Computed values

platinum tungsten nitride (PtWN₂) [No. 187] was studied in r2SCAN, where its density equals 14.51 g cm⁻³, its energy above the convex hull of competing phases equals 106 meV/atom, its E_coh per atom equals 6.07 eV per atom and its Fermi-level density of states equals 0.70 per eV per atom.
Within PET-OMAD-S (machine-learned potential), LuRh3B [Pm-3m] is found to have a longitudinal wave speed cL in a polycrystal of 4.933 km/s, a polycrystalline transverse sound velocity of 2.500 km/s and a Debye temperature from elastic constants of 346.0 K.
GaAlN2 [R3m] (+1.6% biaxial strain in the (0001) plane) was studied in rev-vdW-DF2, where its effective mass of electrons equals 0.21 m_e.
indium gallium aluminum arsenide (In₂Ga₂AlAs₅) [No. 160] ([112̄0]–[11̄00] shear strain: +2.4%) was studied in PET-MAD-S 1.6 (machine-learned potential), where its strain energy Es equals 1.621 meV/atom and its shearing stress equals 0.856 GPa.
the La-Au-Sn compound LaAuSn [No. 186] was studied in r2SCAN+rVV10, where its density equals 9.71 g cm⁻³, its energy above the convex hull of competing phases equals -97 meV/atom, its E_coh per atom equals 4.80 eV per atom and its Fermi-level density of states equals 0.09 per eV per atom.
Within r2SCAN+rVV10 with independent particles and HSE06's gap, at long wavelengths, KPd3Br7 [R3] (gap: HSE06, wavelength: 589, thickness: 500) is found to have a zero-frequency IPA refractive index n(0) of 2.53 and an independent-particle birefringence Δn in the long-wavelength limit of 0.116.
When GaP0.5As0.5 (alloy, F-43m) is measured, the smallest direct gap is 2.04 eV (polycrystal, 1e+17 carriers per cm³, 300 K, electroreflectance). Within PBE+D3, CuAu-ordered Ga2PAs [P-4m2] (+2.25% biaxial strain in the (001) plane, other dimensions held) is found to have a theoretical direct band gap of 0.512 eV.
Ti2CSb [P63/mmc] was studied in r2SCAN, where its density equals 6.38 g cm⁻³, its energy above the convex hull of competing phases equals 8 meV/atom, its E_coh per atom equals 5.65 eV per atom and its Fermi-level density of states equals 0.64 per eV per atom.
Within PET-OMat-S (machine-learned potential), c-BN (ε_[001] = +1.2%, uniaxial) is found to have a strain energy Es of 1.665 meV/atom and a tension-positive uniaxial stress of 7.878 GPa.
In experiments on LiF (Fm-3m) at ambient pressure, the volume is 8.17 Å³/atom (diffraction). lithium fluoride (LiF) (20 GPa) was studied in PBE, where its V/N equals 6.9 Å³/atom.
Within HSE06, actinium aluminum fluoride (AcAlF₆) [No. 132] is found to have a theoretical minimum direct energy gap of 9.36 eV.
PdRh3 [Pm-3m] was studied in PBEsol, where its longitudinal wave speed cL in a polycrystal equals 5.945 km/s, its polycrystalline transverse sound velocity equals 3.208 km/s and its Debye temperature from elastic constants equals 445.0 K.
Within r2SCAN, Hf2TaC2N [P-3m1] is found to have a density of states N(E) averaged over approximately EF ± 0.2 eV of 0.230 states/eV per atom.
fluorite-type F₂Pb was studied in PBE, where its lowest Γ-point phonon frequency excluding acoustic modes (imaginary reported as negative) equals 137.4 cm-1.
OTe₃Zn₄ [No. 215] was studied in PET-OMat-S (machine-learned potential), where its V/N equals 24.3 Å³/atom.
Within PBE+D4, LiNO₃ [No. 167] (+1.6% (0001) biaxial strain) is found to have a theoretical direct band gap of 3.323 eV.
tantalum hafnium carbide (TaHfC₂) [No. 123] was studied in PET-MAD-S 1.6 (machine-learned potential), where its lowest Γ-point phonon frequency excluding acoustic modes (imaginary reported as negative) equals 125.8 cm-1.
AsIn₂P [No. 122] was studied in PET-OMAD-S (machine-learned potential) (remark: without LO-TO splitting), where its maximum zone-center phonon frequency (no LO-TO splitting) equals 318 cm-1.
the Sc-Al compound ScAl [No. 63] was studied in r2SCAN (remark: the magnetic order is undecided), where its maximum local magnetic moment equals 0.23 μB, its saturation magnetization equals 0.13 T, its magnitude of the spin polarization at the Fermi level equals 23 % and its energy change from FM to the most stable non-FM ordering equals 1 meV per magnetic atom.
Rb2AgI3 [Pnma] was studied in HSEsol, where its formation enthalpy equals -1.23 eV per atom.
the Sc-Cu-Al compound ScCu₂Al [No. 225] was studied in PBEsol, where its V/N equals 14.4 Å³/atom.
Within PET-OMat-S (machine-learned potential), scandium indium nitride (ScInN₂) [No. 123] (-2% (001) biaxial strain) is found to have a strain energy Es of 10.67 meV/atom and a direction-averaged in-plane stress σip (positive for tension) of -7.322 GPa.
Hf2TiNbN4 [I-4m2] was studied in PBEsol, where its stiffness matrix element C33 equals 649.0 GPa, its stiffness matrix element C44 equals 121.9 GPa, its Poisson's ratio (Voigt–Reuss–Hill average) equals 0.260, its longitudinal wave speed cL in a polycrystal equals 6.961 km/s, its polycrystalline transverse sound velocity equals 3.962 km/s and its Debye temperature from elastic constants equals 594.7 K.
Within HSE06, Ba2O(O2) [P-6m2] is found to have a theoretical minimum direct energy gap of 3.13 eV.